Simulation summary

tantalum trichloride (C2/m, #12) by DFT-r2SCAN → E_form -1.43 eV per atom [lab value: TaCl3 (phase not stated): formation enthalpy -553.5 kJ/mol (298 K)]
Rb2Pu3O8(TeO3)2 (P-1, #2) by DFT-r2SCAN → E_form -2.24 eV per atom
HfPt (Pmma) by DFT-HSE06 (remark: doubtful: it includes the strain energy of another functional's geometry) → E_form -1.15 eV per atom [lab value: HfPt (Cmcm): formation enthalpy -226 kJ/mol (experimental value quoted from Gachon et al.)]
ScMg2In3 (P-1, #2) by DFT-r2SCAN → E_form -0.25 eV per atom
Rb2CrCl4 (I4/mmm) by MACE-MPA-0 (machine-learned potential) → E_form -1.67 eV per atom
Cu2AgZn2 (C2/m, #12) by DFT-r2SCAN → E_form -0.03 eV per atom
orthorhombic cobalt monophosphide by LAK → E_form -0.24 eV per atom [lab value: formation enthalpy -34 kcal/mol (298 K)]
TiZrZn2 (Fm-3m) by RPA@r²SCAN → E_form -0.23 eV per atom